CaSnO3 in R-3, (11-20) surface, 5.5 Å film | DFT-HSE06 | surface EA: 3.12 eV
AlFe2Ni8 in C2/m | DFT-r2SCAN | second-order elastic constant C44: 133 GPa | second-order elastic constant C55: 58.4 GPa | second-order elastic constant C66: 134 GPa | second-order elastic constant C15: -20.4 GPa | second-order elastic constant C25: 7.3 GPa | second-order elastic constant C35: 27.1 GPa
C4Nb5Mo3 in Cm | PET-MAD-S 1.6 (machine-learned potential) | isotropic shear modulus μ (Hill approximation): 95.25 GPa | Young's modulus E in the Hill approximation: 250.6 GPa | ω_max(Γ) of the simulation cell: 640.5 cm-1 | mixing enthalpy with respect to P-3m1 CMo2 and P-3m1 CNb2: -14.26 meV atom⁻¹ | Poisson's ratio ν_H in the Hill approximation: 0.315 | longitudinal wave velocity of the polycrystalline aggregate: 6.556 km/s
CoMnNbTi in P4mm | DFT-r2SCAN | J_s: 0.22 T | spin polarization at the Fermi level: 66 %
Ga9O2S13Tl3 in P-6 | DFT-r2SCAN | average Bader volume of Tl: 31.0 Å^3 | average Bader volume of Ga: 11.6 Å^3 | average Bader volume of O: 14.9 Å^3 | average Bader volume of S: 28.6 Å^3
CoRh2Sb in I4/mmm | PBEsol+SOC | mean density of states in a window of roughly ±0.2 eV centred on E_F: 0.574 states/eV per atom | max. atomic spin moment m_s: 1.571 μB | maximum absolute m_orb over all atomic sites: 0.135 μB; vs measured: ordered moment 2.24 μB (tetragonal D022 Heusler, single crystal, for Co, 10 K, single-crystal neutron diffraction)
Ca2Zn3Se3TeS in Cm | DFT-PBEsol (remark: without LO-TO splitting) | ω_max(Γ): 334 cm-1
LaGe5 in Immm, +2.25% biaxial strain in the (100) plane | DFT-HSE06 | lowest optical phonon frequency at Γ (imaginary shown as negative): 74.44 cm-1